Computed values

At the r2SCAN level, the Pt-Zn-In-Ga compound Pt₄Zn₂InGa [Amm2, #38] shows a density of states within about 0.4 eV of the Fermi level of 0.252 states/eV per atom.
According to PET-OMAD-S (machine-learned potential), Hg3ZnSeTe3 [Pmm2] (+0.8% biaxial strain in the (001) plane) has a lowest optical phonon at the zone centre (negative if imaginary) of 18.41 cm⁻¹.
According to r2SCAN, Hf3Zr2Co2 [C2/m] has a states at Fermi level with spin-orbit coupling of 0.86 per eV per atom and a cohesive energy with spin-orbit coupling of 5.69 eV/atom.
At the r2SCAN level, the Y-Nb-Pt compound Y₂NbPt₉ [P4/mmm, #123] shows a mean Bader basin volume (Y) of 12.2 Å³, a mean Bader basin volume (Nb) of 11.6 Å³ and a mean Bader basin volume (Pt) of 18.2 Å³.
At the r²SCAN+rVV10 with HSE06 band edges level, Amm2 BaTiO3(010) on Pnma CaTiO3(001) shows a valence offset (film less substrate) of 0.16 eV and a conduction offset (film less substrate) of -0.25 eV.
According to a dielectric-dependent hybrid + SOC, the interface of PbZrₓTi₁₋ₓO₃ (x = 0.25) with CaSnO₃ on a (001) SrTiO₃ substrate (remark: this method failed a lab check: barrier for electrons) has an electron barrier from the first layer into the second of 0.765 eV.
According to r2SCAN, HfAgIn2 [P4/mmm] has a states at Fermi level with spin-orbit coupling of 0.45 per eV per atom.
According to r2SCAN, SrMgUO5 [C2/c] has an electron density of states mass of 38 m_e, an effective density of conduction states at 300 K of 5.8e+21 per cm³, a distance to the next conduction band of 0.00 eV, a hole mass of 2.2 m_e, a hole density of states mass of 2.8 m_e and an effective density of valence states at 300 K of 1.2e+20 per cm³.
According to r2SCAN, Y₄Ga₅Ge₂ (yttrium gallium germanide) [P2/m, #10] has an electrons per atom (filled shells, Ge 4s) of 1.2, a band centre from the Fermi level (filled shells, Ge 4s) of -9.24 eV, an electrons per atom (filled shells, Ge 4p) of 2.9 and a band centre from the Fermi level (filled shells, Ge 4p) of -3.39 eV.
When C5H16NO5P (P-1) is measured, the volume is 8.46 Å³/atom (193 K, diffraction). According to r²SCAN+rVV10, C₅H₁₆NO₅P [P-1, #2] has a volume of 8 Å³ per atom.
At the r²SCAN+rVV10 level, Rb₂CuAuI₆ (rubidium copper gold iodide) [C2/m, #12] shows a field gradient Vzz (Rb) of -1.06 ×10²¹ V/m², a field gradient's asymmetry (Rb) of 0.41, a quadrupole coupling size (Rb) of 3.41 MHz, a highest NQR line (Rb) of 1.75 MHz, a field gradient Vzz (Cu) of -5.86 ×10²¹ V/m² and a field gradient's asymmetry (Cu) of 0.23.
According to WC, Ge₂Sn [I-4m2, #119] has a density of states within about 0.2 eV of the Fermi level of 0.069 states/eV per atom.
At the PBEsol level, Fr2HgF2Cl2 [I4/mmm] shows a hole mass (harmonic mean over directions) of 2.039 m_e, a shear modulus (Hill average) of 6.85 GPa, a Young's modulus (Hill average) of 18.32 GPa, an elastic constant C11 of 37.07 GPa and an elastic constant C12 of 21.99 GPa.
At the r2SCAN level, Pd2Cu3Au [Cmmm] shows a states at the Fermi level of 0.24 per eV per atom.
According to HSE06, Cs₃MnH₅ (cesium manganese hydride) [I4/mcm, #140] has a birefringence at 193 nm on HSE06's bands of 0.109 and a refractive index at 193 nm on HSE06's bands of 1.70.
According to r²SCAN with HSE06 band edges, a nitrogen-on-sulfur antisite in beta-copper(I) thiocyanate [P6₃mc, #186] (assuming phase equilibrium with the bulk decomposition products) has a formation energy with Fermi level in mid gap of 0.01 eV.
According to r²SCAN + SOC, the V-Mn-Ir compound V₂MnIr [F-43m, #216] has an orbital moments (spins along a, Mn) of 0.034 μB and an orbital moments (spins along a, Ir) of 0.002 μB.
According to r²SCAN+rVV10, BeSe(110) (F-43m) on a BaCu₂Se₂(001) (Pnma) substrate has a work of separation of 0.69 J/m², a shortest distance across of 2.19 Å and an interface dipole of -0.12 eV.
At the HSE06+BSE level, CaIn2TiO6 [R3] (at 9 GPa) shows an energy of the lowest bright exciton of 4.122 eV and a refractive index at 589 nm with excitons of 2.239.
At the r2SCAN level, YbPdSn [Pnma] shows a permittivity at 633 nm (ε1) of -2.5 and a permittivity at 633 nm (ε2) of 13.
In the lab, GaP (F-43m) shows a band gap of 2.26 eV (approximate). At the HSEsol level, zinc-blende gallium phosphide [F-43m, #216] shows a calculated band gap of 2.1 eV.
According to r2SCAN, the In-Sn compound In₃Sn [P4/mmm, #123] has an interband ε2 (0.5 eV) of 103, an interband ε2 (0.75 eV) of 78, an interband ε2 (1 eV) of 37, an interband ε2 (1.25 eV) of 27, an interband ε2 (1.5 eV) of 32 and an interband ε2 (2 eV) of 17.
According to LDA, the (100) surface of NaO2Cl [C2/c] (11.6 Å film) has a surface electron affinity of 2.6 eV.
According to r2SCAN, Sr₃Ge₄ (strontium germanide) [Immm, #71] has a nearest neighbours (Ge–Ge) of 2.57 Å and a nearest neighbours (Sr–Ge) of 3.23 Å.